Reported measurements

composition, source, unit cell volume [Å³]
"NaFeAs (tetragonal, P4/nmm, 6 atoms per cell, powder, diffraction)", experimental, 109.8
"Fe12Zr2P7 (hP21, P-6, 21 atoms per cell)", experimental, 252